Computed values

When ScZrRuZn (space group F-43m) is calculated with mBEEF (remark: doubtful), the average Fermi velocity is 3.660 10⁵ m/s.
When ZnAlAsS (space group Pmm2, no. 25) (temperature: 300) is calculated with Boltzmann equation in r²SCAN, the κ<sub>l</sub>,avg (300 K, phonon BTE, r2SCAN) is 15.36 W m⁻¹ K⁻¹, the r2SCAN phonon thermal conductivity κ<sub>ph</sub> in the direction of poorest heat conduction at 300 K is 11.9 W m⁻¹ K⁻¹, the κ<sub>L</sub> anisotropy (max/min) at 300 K from the r²SCAN phonon BTE is 1.66, the mean relative phonon linewidth at 300 K (BTE, r2SCAN) is 1.10 % and the off-diagonal share of the lattice thermal conductivity at 300 K from r2SCAN Boltzmann transport is 0.00 %.
We ran HSE06 + spin-orbit coupling on electrons in Ba2YNbO6 (space group Fm-3m) and found that its max. power factor/τ (T = 300 K) is 36 ×10¹⁰ W/(m K² s), its max. power factor/τ (T = 600 K) is 73 ×10¹⁰ W/(m K² s) and its max. power factor/τ (T = 900 K) is 110 ×10¹⁰ W/(m K² s).
We ran PBEsol on KClF<sub>2</sub> (space group C2/m, no. 12) and found that its calculated density is 2.107 g cm⁻³, its ⟨d<sub>NN</sub>⟩ is 2.066 angstrom, its unit-cell edge length a is 7.539 angstrom, its cell length b is 4.305 angstrom, its lattice parameter c is 5.628 angstrom and its ∠(a, c) of the conventional cell is 103.9 degrees.
We ran r2SCAN on U<sub>3</sub>Ni<sub>3</sub>Sn<sub>4</sub> (space group I-43d, no. 220) and found that its magnetization M is 0.00 μ_B/atom.
We ran HSE06 on Y<sub>2</sub>SeS<sub>2</sub> (space group Immm, no. 71) and found that its calculated lowest direct bandgap is 3.11 eV and its calculated E<sub>gap</sub> with SO coupling is 2.67 eV.
When Ta<sub>2</sub>Pd<sub>9</sub>Al (space group P4/mmm, no. 123) is calculated with r2SCAN, the tantalum 5d occupation number per atom is 3.6, the centroid of the occupied Ta 5d PDOS (E<sub>F</sub> = 0) is -4.08 eV, the palladium 4d occupation number per atom is 9.2, the centroid of the occupied Pd 4d PDOS (E<sub>F</sub> = 0) is -4.05 eV, the aluminum 3p occupation number per atom is 2.1 and the centroid of the occupied Al 3p PDOS (E<sub>F</sub> = 0) is -4.23 eV.
When tellurium(VI) oxide (space group C2/m, no. 12) is calculated with r²SCAN+rVV10, the C44 is 11.2 GPa, the C55 is 14.8 GPa, the C66 is 53.4 GPa, the C15 is 0.6 GPa, the C25 is -2.8 GPa and the C35 is -0.2 GPa.
When C<sub>8</sub>H<sub>12</sub>CdN<sub>8</sub>O<sub>4</sub> (space group P2<sub>1</sub>/c, no. 14) is calculated with r²SCAN+rVV10, the conduction-band effective mass at 2° from the a axis is 1.8 mₑ, the electron effective mass at 2° from the normal to the ab plane is 7.2 mₑ and the electron effective mass along b is 22 mₑ.
We ran r2SCAN on Ta2Ni3Pt4 (space group C2/m) and found that its density of states at the Fermi energy is 0.60 per eV per atom.
We ran r2SCAN on lanthanum nickel dicarbide (space group Amm2, no. 38) and found that its shear modulus of elasticity is 83 GPa and its modulus of elasticity is 207 GPa.
When AcAs (space group Fm-3m, no. 225) (temperature: 300) is calculated with Boltzmann equation in PET-MAD, on a structure that the potential relaxed and DFT didn't, the average phonon thermal conductivity at 300 K from Boltzmann transport with an ML potential is 15.37 W m⁻¹ K⁻¹, the maximum directional lattice thermal conductivity κ<sub>lat</sub> at T = 300 K (BTE with MLIP force constants) is 15.37 W m⁻¹ K⁻¹, the smallest eigenvalue of κ<sub>lat</sub> (ML potential, phonon BTE, T = 300 K) is 15.37 W m⁻¹ K⁻¹, the highest-to-lowest directional ratio of lattice thermal conductivity κ<sub>l</sub> at 300 K obtained by solving the BTE with a machine learning potential (MLP) is 1.00, the average isotopically pure lattice thermal conductivity at 300 K (BTE, machine-learning potential) is 15.37 W m⁻¹ K⁻¹ and the average phonon linewidth as a percentage of frequency at 300 K from a BTE calculation with a machine learning potential (MLP) is 0.50 %.
When thiocarbamide (space group Pmc2<sub>1</sub>, no. 26) is calculated with HSE06+D3, the cell volume per atom is 10.9 Å³ per atom.
When Mg<sub>6</sub>TeS<sub>5</sub> (space group Pm, no. 6) is calculated with EV93, the conduction-band effective mass is 0.30 mₑ.
When ferrite (elemental iron) is calculated with r2SCAN, the magnetization M is 2.65 μ_B/atom. In experiments on Fe (Im-3m), the saturation moment per atom is 2.22 μB (magnetization).
We ran r²SCAN + spin-orbit coupling on holes in pyrite platinum diphosphide and found that its S (300 K, doping 1e+18 cm⁻³) is 536 μV/K, its S (300 K, doping 1e+19 cm⁻³) is 340 μV/K, its S (300 K, doping 1e+20 cm⁻³) is 158 μV/K and its S (300 K, doping 1e+21 cm⁻³) is 42 μV/K.